{"compound": "ZnTcF6", "space_group": "P-31c", "method": "r²SCAN", "calculated lowest direct bandgap [eV]": 2.79}
{"compound": "Cl6 K1 Rb1 Rh1", "space_group": "P312", "method": "HSE", "calculated lowest direct bandgap [eV]": 1.50}
{"compound": "Cs2NbAtBr5", "space_group": "Fmm2", "method": "HSE", "calculated lowest direct bandgap [eV]": 1.37}
{"compound": "Ca4 S5 Sn1", "space_group": "I4/mmm", "method": "HSE", "calculated lowest direct bandgap [eV]": 0.76, "calculated band gap with SOC [eV]": 0.71, "calculated minimum direct band gap with spin-orbit coupling [eV]": 0.71}
{"compound": "antifluorite Mg2Sn", "space_group": "Fm-3m", "method": "GW (G0W0 from HSE06)", "calculated lowest direct bandgap [eV]": 2.11, "QP weight at the VBM": 0.77, "Z_CBM": 0.77, "experiment": "smallest direct gap 1.2 eV"}
{"compound": "CaB3O3(OH)5·4H2O", "space_group": "P21/c", "method": "r2SCANh", "calculated lowest direct bandgap [eV]": 6.58}
{"compound": "Np1 O10 Ta3", "space_group": "Fddd", "method": "r2SCAN+U", "calculated lowest direct bandgap [eV]": 2.70, "calculated band gap with SOC [eV]": 2.58}
{"compound": "Cr2 K1 Mn1 O8", "space_group": "P-1", "method": "HSE", "calculated lowest direct bandgap [eV]": 2.66}
{"compound": "Au3 K3 Sb2", "space_group": "R-3m", "method": "HSE", "calculated lowest direct bandgap [eV]": 1.41}
{"compound": "Al2 Cu1 N4 P1", "space_group": "I-42m", "method": "HSE", "calculated lowest direct bandgap [eV]": 4.07}
{"compound": "Ca1 Fe1 La1 O6 Ta1", "space_group": "Pc", "method": "HSE", "calculated lowest direct bandgap [eV]": 3.18, "calculated band gap with SOC [eV]": 3.01}
{"compound": "Ba1 F1 Mn1 P1", "space_group": "P4/nmm", "method": "HSE", "calculated lowest direct bandgap [eV]": 1.92}
{"compound": "Ba2 Cu2 La2 O11 Ti2", "space_group": "P4/mmm", "method": "HSE", "calculated lowest direct bandgap [eV]": 3.28}
{"compound": "Cu2 F9 Hg1 K3", "space_group": "P-3m1", "method": "HSE", "calculated lowest direct bandgap [eV]": 3.02}
{"compound": "KAuF6 (potassium hexafluoroaurate)", "space_group": "R-3m", "method": "HSE", "calculated lowest direct bandgap [eV]": 4.41, "calculated band gap with SOC [eV]": 4.34, "calculated minimum direct band gap with spin-orbit coupling [eV]": 4.35}
{"compound": "I6 K2 Mn1 Pb1", "space_group": "R-3", "method": "HSE", "calculated lowest direct bandgap [eV]": 3.15, "calculated band gap with SOC [eV]": 2.72}
{"compound": "Ac1 Fe1 Ir1 O6", "space_group": "P312", "method": "HSE", "calculated lowest direct bandgap [eV]": 1.53}
{"compound": "Al1 F1 O4 Sr3", "space_group": "I4/mcm", "method": "GW (G0W0 from r2SCAN)", "calculated lowest direct bandgap [eV]": 7.39, "QP weight at the VBM": 0.78, "Z_CBM": 0.86, "calculated band gap with SOC [eV]": 7.00, "calculated minimum direct band gap with spin-orbit coupling [eV]": 7.39}
{"compound": "Mg2 Ni3 Sb3 Ta1", "space_group": "Cc", "method": "HSE", "calculated lowest direct bandgap [eV]": 0.73, "calculated band gap with SOC [eV]": 0.62, "calculated minimum direct band gap with spin-orbit coupling [eV]": 0.74}
{"compound": "Magnéli phase V9O17", "method": "HSE", "calculated lowest direct bandgap [eV]": 1.04}
{"compound": "Ba6Cu3Sn3SbTe16", "space_group": "R3c", "method": "HSE", "calculated lowest direct bandgap [eV]": 0.86, "density ρ [g cm⁻³]": 5.44, "E_compound − E_competing phases [meV/atom]": 29}
{"compound": "Br6 Cd1 Cs1 Ru1", "space_group": "C2", "method": "HSE", "calculated lowest direct bandgap [eV]": 1.98}
{"compound": "As10 Cs2 Na2 P2 Pb1 Si11", "space_group": "Pm", "method": "HSE", "calculated lowest direct bandgap [eV]": 1.60}
{"compound": "C4H4Ag2O4S", "space_group": "P21/c", "method": "HSE", "calculated lowest direct bandgap [eV]": 4.07, "calculated band gap with SOC [eV]": 3.83}
{"compound": "BaTeO3 (barium tellurite)", "space_group": "P21/m", "method": "B3LYP", "calculated lowest direct bandgap [eV]": 4.31, "calculated band gap with SOC [eV]": 4.30, "density ρ [g cm⁻³]": 5.24, "E_compound − E_competing phases [meV/atom]": 12, "experiment": "smallest direct gap 3.8 eV (powder, diffuse reflectance), band gap 3.7 eV (powder, diffuse reflectance)"}
{"compound": "Ba1 Ca2 O5 Pd1", "space_group": "Immm", "method": "HSE", "calculated lowest direct bandgap [eV]": 1.52, "calculated band gap with SOC [eV]": 1.29, "calculated minimum direct band gap with spin-orbit coupling [eV]": 1.54}
{"compound": "NaZnO", "space_group": "C2/m", "method": "HSE", "calculated lowest direct bandgap [eV]": 1.59, "calculated band gap with SOC [eV]": 1.59}
{"compound": "Bi1 P6 Y5", "space_group": "C2/m", "method": "HSE", "calculated lowest direct bandgap [eV]": 1.20, "calculated band gap with SOC [eV]": 0.23, "calculated minimum direct band gap with spin-orbit coupling [eV]": 1.19}
{"compound": "Rb3ZrTe3", "space_group": "C2/m", "method": "r2SCAN+rVV10", "calculated lowest direct bandgap [eV]": 0.82, "calculated band gap with SOC [eV]": 0.81}
{"compound": "Bi3 O6 Sc1", "space_group": "R-3", "method": "r²SCAN", "calculated lowest direct bandgap [eV]": 2.98}
{"compound": "NH4CoPO4·H2O", "space_group": "Pmn21", "method": "HSE", "calculated lowest direct bandgap [eV]": 4.64}
{"compound": "Au1 Cs2 Mn1 Se4", "space_group": "Amm2", "method": "HSE", "calculated lowest direct bandgap [eV]": 1.83, "calculated band gap with SOC [eV]": 1.82}